First-principles data

- Ca2ScO3 (Immm): DFT (r2SCAN) optical absorption per unit volume of a small spherical particle in water between 400 and 700 nm 19 μm²/μm³, optical absorption per unit volume of a small spherical particle in water between 700 and 1350 nm 47 μm²/μm³
- tetragonal Ca2YGaO (P4/mmm): DFT (r2SCAN) plasma frequency 0.80 eV, root-mean-square Fermi velocity 2.48 ×10⁵ m/s, ρ·λ 224 ×10⁻¹⁶ Ω m², minimum plasma energy ħω_p 0.46 eV, highest plasma frequency ωp in any direction 0.93 eV, ρλ product along the best axis 171 ×10⁻¹⁶ Ω m²
- monoclinic Li3TaO4 (P2/c): hybrid DFT (HSE06) calculated direct band gap 6.18 eV, calculated energy gap including spin-orbit interaction 6.11 eV, calculated minimum direct band gap with spin-orbit coupling 6.16 eV; vs measured: Li3TaO4 (alloy, Fm-3m): smallest direct gap = 4.95 eV (diffuse reflectance), band gap = 4.65 eV
- orthorhombic Li2CrO2 (Immm): r2SCAN+U unsigned quadrupole coupling constant (QCC) of Cr 31.0 MHz, highest nuclear quadrupole resonance frequency of chromium 15.5 MHz, principal EFG component Vzz at the O site -1.44 ×10²¹ V/m², electric field gradient asymmetry η at the oxygen nucleus 0.59, unsigned quadrupole coupling constant (QCC) of O 0.889 MHz, highest nuclear quadrupole resonance frequency of oxygen 0.252 MHz
- CsTl2Cu2F7 (Immm): DFT (r2SCAN) electron effective mass along a 5.9 m_e, effective mass of electrons along the crystallographic b axis 8.2 m_e, conduction-band effective mass along c 12 m_e
- hexagonal CaTiSe3 (P63/mmc): r2SCAN+rVV10 ρ_calc 4.56 g/cm³
- orthorhombic Ca2VO4 (Pbam): r2SCAN+U (remark: has imaginary modes; without LO-TO splitting) highest phonon wavenumber at q = 0 (without LO–TO splitting) 713 cm-1
- trigonal ordered W0.5Mo0.5Se2 (P-3m1), at 600 K: r2SCAN+rVV10 cubic anharmonic force as a percentage of the harmonic force at classical thermal displacements 18, 100 × τ_4ph⁻¹/τ_total⁻¹ for heat-carrying modes 4, percentage contribution of tunneling to thermal conductivity 0.00